First-principles data

compound	space group	system	measured	theory	result
holmium aluminum carbide Ho3AlC3	Pnma	-	-	r2SCAN	ρ_calc 8.66 g/cm^3; energy above the lowest-energy combination of other phases 75 meV per atom
Ru-In compound RuIn3	P42/mnm	-1.2% (110) biaxial strain	unstrained RuIn3 (P42/mnm): thermal conductivity = 2 W/(m K) (polycrystal, 290 K, steady state); unstrained RuIn3 (P42/mnm): thermal conductivity = 5.5 W/(m K) (300 K, less the electrons' part, lattice part)	PBEsol	lowest Γ-point phonon frequency excluding acoustic modes (imaginary reported as negative) 49.64 cm⁻¹; orientation-averaged phonon thermal conductivity at 300 K 4.154 W/(m·K); in-plane (⊥ c) lattice thermal conductivity at 300 K 4.441 W/(m·K); κL along the c axis at 300 K 3.580 W/(m·K); mean κ_lat of the monoisotopic crystal at T = 300 K 4.171 W/(m·K)